DFT results

DFT (PBE) predicts that BNb2Si in No. 166 has a shear modulus of 90 GPa and a Young's modulus of 231 GPa.
VASP (PBEsol with hybrid band edges) predicts that 4H-SiC, doped with 10^17 cm⁻³ Al, grown at 2200 °C with anion share 1 has a log10 of the holes per cm³ of 15.14, a log10 of the compensating charge per cm³ of 15.02 and a supersaturation of -2.25 eV.
r2SCAN meta-GGA gives AlF4Tl in No. 140 (remark: without LO-TO splitting) a highest zone-center phonon frequency of 656 cm-1.
GW (G0W0 from PBEsol) predicts that Al2AsP in No. 115 has a calculated band gap of 1.79 eV.
DFT (PBE) predicts that CdPbSe2 in P-4m2 has a lowest optical phonon at the zone centre (negative if imaginary) of 33.55 cm⁻¹.
Experimentally, AuNaSe2 (P21/c) has a volume of 23.74 Å³/atom (diffraction). r²SCAN+rVV10 gives AuNaSe2 in No. 14 a volume of 23.6 Å³/atom.
HSE06 hybrid DFT gives BiBrO2Ra in No. 12 a calculated least direct gap of 4.65 eV.
r²SCAN+rVV10 predicts that Lu4Nb3VO16 in P2 has a density of 7.75 g/cm³, an energy above competing phases of 22 meV/atom and a cohesive energy of 7.13 eV/atom.
r²SCAN+U gives fresnoite-type O8Rb2V3 a formation energy of -2.46 eV/atom.
As measured, SnV3 (Pm-3n) has a formation enthalpy of -66.9 kJ/mol (cubic, 298 K). r2SCAN meta-GGA predicts that SnV3 in No. 223 has a formation energy of -0.15 eV/atom.
r²SCAN with the coupling to phonons predicts that SrHg2In2 in I4/mmm has a Sommerfeld coefficient γ in r2SCAN of 7.07 mJ/(mol K²).
r2SCAN meta-GGA gives Ba2CoReO6 in Fm-3m a magnetisation of 0.00 T.
Measurements on OPb (Pbcm) find a band gap of 2.7 eV (β-OPb massicot, orthorhombic). HSE06+D3 gives orthorhombic OPb a calculated band gap of 2.94 eV.
r²SCAN+rVV10 predicts that Cl3HgTl in No. 62 has a formation energy of -1.02 eV/atom.
r2SCAN meta-GGA gives Ca2Li2MgTl5 in No. 127 a net magnetic moment of 0.00 μB/atom.
the Bethe-Salpeter equation (on r²SCAN's bands) gives AlPS4 in P222 a total oscillator strength of the first bright exciton of 0.12 per nm³, a height of the lowest singlet exciton above the lowest triplet of 305.1 meV, a best-polarised oscillator strength of the first bright exciton of 0.4 per nm³, a binding energy of the lowest singlet exciton by the Bethe-Salpeter equation of 1.035 eV and a height of the first bright exciton above the lowest singlet of 539 meV.
PET-MAD-S 1.6 (machine-learned potential) predicts that C2HfNb in No. 123 has a lowest optical phonon at the zone centre (negative if imaginary) of 161.1 cm⁻¹.
r2SCAN meta-GGA gives Al2Ir4PtZr in No. 123 a volume of 14.6 Å³/atom.
r²SCAN+rVV10 with independent particles and G0W0's gap, where absorption reaches 1 per μm gives INaSnTe in No. 25 a photon energy at which absorption reaches 1 per μm of 0.93 eV.
vdW-DF3-opt2 gives BiBrO2Sr in No. 11 a formation energy of -2.06 eV/atom.
Experimentally, CNiO3 (gaspeite, R-3c) has a density of 4.388 g/cm³. r2SCAN meta-GGA gives calcite-type CNiO3 (AFM, alternating (10-10) planes) a density of 4.420 g/cm³ and a mean distance to the nearest neighbour of 1.444 Å.
r2SCAN meta-GGA predicts that MgO4Sr3 in No. 221 has a volume of 15.8 Å³/atom.
DFT (PBEsol) gives RbYS2 in R-3m (-1% biaxial strain in the (0001) plane) a transverse speed of sound in a polycrystal of 2.786 km/s and an elastic Debye temperature of 310.8 K.
DFT (PBE) predicts that kotulskite (PdTe) in No. 194 has a lowest optical phonon at the zone centre (negative if imaginary) of 71.92 cm⁻¹.